First-principles data

r²SCAN predicts that Ag4PdF5 (#87) has a states at the Fermi level of 0.12 per eV per atom.
Experiment gives unstrained Se (trigonal, P3121) a hole mass of 1.4 m_e (density-of-states). GGA-PBEsol predicts that trigonal selenium (shear strain of +1.5% between the [11-20] and [0001] directions) (remark: doubtful) has a hole mass (harmonic mean over directions) of 0.488 m_e.
r²SCAN gives Zr2Cd (#139) an elastic constant (C11) of 141 GPa, an elastic constant (C12) of 37.4 GPa, an elastic constant (C13) of 74.3 GPa, an elastic constant (C33) of 114 GPa, an elastic constant (C44) of 54.7 GPa and an elastic constant (C66) of 14.4 GPa.
r2SCAN shifted to the HSE06 gap predicts that Li3AlSiO5 (#33) has a refractive index at long wavelengths of 1.59, an electronic permittivity of 2.51, a refractive index at 589 nm of 1.60, a birefringence at long wavelengths of 0.006, a birefringence at 589 nm of 0.007 and a Abbe number of 74.
r2SCAN+rVV10 gives MnNi3Ga2 (#164) an energy of formation of -0.4 eV/atom.
TASK gives ZrTeH2 (#160) a mean electron mass of 0.32 m_e.
r²SCAN predicts that RuRe2O6 (#136) has a shear modulus of 120 GPa and a Young's modulus of 318 GPa.
Experimentally, unstrained ZnAl2Se4 (I-4) has a band gap of 3.52 eV (13 K, optical energy gap). HSE gives ZnAl2Se4 (I-42m) (+2% biaxial strain in the (110) plane, other dimensions held) a calculated smallest direct gap of 2.813 eV, an energy relative to the unstrained cell of 6.327 meV/atom and a mean in-plane stress, positive in tension of 2.005 GPa.
r²SCAN gives YAG (yttrium aluminum garnet) a mean linear thermal expansion (1000 K) of 8.7 ppm/K and a mean linear thermal expansion (1300 K) of 8.8 ppm/K.
Experiment gives V2C (Pbcn) a volume of 10.99 Å³/atom (diffraction). rev-vdW-DF2 predicts that V2C (Pbcn) has a volume of 11 Å³/atom.
r2SCAN+rVV10 gives CuSb6O8(SO4)2 (#2) an isochoric specific heat at 298 K of 0.410 J/(g K).
r²SCAN gives HfZr2NbZn8 (#160) a states at the Fermi level of 0.41 per eV per atom.
rVV10 gives Ga15Al9Se12PS11 (#157) (remark: doubtful) a largest spin moment on one atom of 0.028 μB.
r2SCAN with HSE06 band edges gives N_O in pyrite-type zinc peroxide a unpaired electrons (charge +1) of 0.00, a unpaired electrons (charge 0) of 1 and a unpaired electrons (charge -1) of 0.00.
r²SCAN predicts that YNi4Cu (#187) has a field gradient Vzz (Y) of 6.00 ×10²¹ V/m², a field gradient's asymmetry (Y) of 0.00, a field gradient Vzz (Cu) of -4.82 ×10²¹ V/m², a field gradient's asymmetry (Cu) of 0.00, a quadrupole coupling size (Cu) of 25.6 MHz and a highest NQR line (Cu) of 12.8 MHz.
r2SCAN+rVV10 predicts that Ba2Ca2As2O (I4/mmm) has a bulk modulus of 51 GPa.